Simulation summary

Q: What does HSE06 with spin-orbit coupling give for monoclinic WO2 in P2_1/c, monoclinic?
A: The band gap by HSE06 with spin-orbit coupling is 0.00 eV, the inversion energy by HSE06 (negative if inverted) is 0.49 eV and the topological band gap by HSE06 is 0.00 eV.

Task: estimate the r2SCAN meta-GGA result for Ba3Pt2In in P21/c.
Answer: electrons per atom (filled shells, Ba 5p) 6.0, band centre from the Fermi level (filled shells, Ba 5p) -14.16 eV, electrons per atom (filled shells, Pt 5d) 9.4, band centre from the Fermi level (filled shells, Pt 5d) -2.95 eV, electrons per atom (filled shells, In 5s) 1.5 and band centre from the Fermi level (filled shells, In 5s) -5.53 eV

Q: What does DFT (PBEsol) give for Sc2Zr2FeRuCo2 in I4mm, tetragonal (+1.2% biaxial strain in the (001) plane)?
A: The lowest optical phonon at the zone centre (negative if imaginary) is 111.0 cm⁻¹.

Task: estimate the r2SCAN meta-GGA result for CsCrP2S7 in C2, monoclinic.
Answer: elastic constant (C44) 2.0 GPa, elastic constant (C55) 7.1 GPa, elastic constant (C66) 22.9 GPa, elastic constant (C15) -0.3 GPa, elastic constant (C25) -2.4 GPa and elastic constant (C35) 0.3 GPa

Task: estimate the rev-vdW-DF2 result for NbTi2SSe5 in P3m1, trigonal (+1% biaxial strain in the (0001) plane).
Answer: density of states within about 0.2 eV of the Fermi level 0.455 states/eV per atom, energy relative to the unstrained cell 1.812 meV/atom and mean in-plane stress, positive in tension 1.383 GPa

Q: What does DFT (PBEsol) give for KNa4CuO2Se in P4/mmm, tetragonal (-1.5% uniaxial strain along [001])?
A: The volume is 20.4 Å³/atom.

Task: estimate the r2SCAN meta-GGA result for Ba6Zn5Ga in Cmmm, orthorhombic.
Answer: field gradient Vzz (Ga) -1.24 ×10²¹ V/m², field gradient's asymmetry (Ga) 0.28, quadrupole coupling size (Ga) 5.11 MHz and highest NQR line (Ga) 2.59 MHz

Q: What does r2SCAN meta-GGA give for SrCaNH in R3m, rhombohedral (remark: doubtful)?
A: The hole mass (harmonic mean over directions) is 3.574 m_e.

Q: What does HSE06 hybrid DFT give for a zirconium substitutional on zinc (Zr(Zn)) in ZnCN2 in C2, monoclinic (1 in 8)?
A: The calculated widest gap near the Fermi level is 2.370 eV and the calculated gap between filled and empty levels is 2.370 eV.
Experimentally, undoped ZnCN2 (I-42d) has a band gap of 4.32 eV (indirect gap).

Task: estimate the r2SCAN meta-GGA result for NiSi2/Si (100), with segregated Pd.
Answer: interface energy 0.45 J/m²

Task: estimate the r2SCAN meta-GGA result for FeRhIr2 in P4/mmm, tetragonal.
Answer: interband ε2 (0.5 eV) 183, interband ε2 (0.75 eV) 119, interband ε2 (1 eV) 81, interband ε2 (1.25 eV) 64, interband ε2 (1.5 eV) 53 and interband ε2 (2 eV) 38

Task: estimate the r²SCAN with spin–orbit coupling result for holes in the valence band of SrLaScO4 in Cmc2_1, orthorhombic.
Answer: highest power factor over relaxation time (with a coefficient of at least 100 microvolt per K, 300 K) 9.6 ×10¹⁰ W/(m K² s)

Q: What does r2SCAN meta-GGA give for MgZn2In in Amm2, orthorhombic?
A: The volume is 18.9 Å³/atom.

Q: What does r2SCAN meta-GGA give for ordered Pd2Sb0.5As0.5 in Cmc2_1, orthorhombic?
A: The electrons per atom (filled shells, Pd 4d) is 9.3, the band centre from the Fermi level (filled shells, Pd 4d) is -3.18 eV, the electrons per atom (filled shells, Sb 5s) is 1.6, the band centre from the Fermi level (filled shells, Sb 5s) is -10.08 eV, the electrons per atom (filled shells, Sb 5p) is 3.3 and the band centre from the Fermi level (filled shells, Sb 5p) is -4.18 eV.

Q: What does r2SCAN meta-GGA give for Co3Al in Fm-3m, cubic?
A: The colour CIELAB (L*) is 84, the colour CIELAB (a*) is 6, the colour CIELAB (b*) is 13 and the colour CIELAB (C*) is 14.

Task: estimate the r2SCAN meta-GGA result for Ba2SrMg in P4/mmm, tetragonal.
Answer: absorption of a small sphere in water (400 to 700 nm) 43 μm²/μm³ and absorption of a small sphere in water (700 to 1350 nm) 8.6 μm²/μm³